When TlCuSe2 (space group I-42d, No. 122) (with r2SCAN cell and atomic positions) is calculated with TASK, the theoretical band gap is 0.00 eV.
When Sr3Si2B6O16 (space group P-1) is calculated with HSE06 hybrid DFT, the theoretical band gap is 7.67 eV.
When Mg4Se3S (space group R3m) is calculated with evGW0, the theoretical band gap is 4.88 eV.
We ran DD-RSH-CAM on xenon (Xe) (space group P6_3/mmc, No. 194) and found that its theoretical band gap is 10.31 eV. In the lab, Xe (solid, Fm-3m) shows a band gap of 9.27 eV.
We ran HSE06 hybrid DFT on RbOH·3H2O (space group P21/c) and found that its theoretical band gap is 6.43 eV.
We ran r2SCAN meta-GGA on Cs2GaH5 (space group I4mm, No. 107) and found that its theoretical band gap is 2.13 eV.
When Ba2AgRuO6 (space group Pmmn, No. 59) is calculated with r2SCAN meta-GGA, the theoretical band gap is 0.00 eV.
We ran r2SCAN meta-GGA on ordered PbCdS0.5Se1.5 (space group Cm, No. 8) (4.5 GPa) and found that its theoretical band gap is 0.68 eV.
We ran PBEsol+SOC on Y2ZnCo3 (space group R-3m, No. 166) and found that its theoretical band gap is 0.00 eV.
When LiUNpSe4 (space group Imma) is calculated with HSE06 hybrid DFT, the theoretical band gap is 1.29 eV.
When LiCa2NSe (space group P4/mmm, No. 123) (fixed LiCa2NTe cell) is calculated with HSEsol, the theoretical band gap is 1.82 eV.
We ran DFT (PBEsol) on strontium aluminate (SrAl2O4) (space group C2, No. 5) (biaxially strained by +0.75% in the (010) plane) and found that its theoretical band gap is 4.11 eV. In experiments on unstrained SrAl2O4 (P21), the optical gap is 6.5 eV (onset of fundamental absorption in VUV spectra).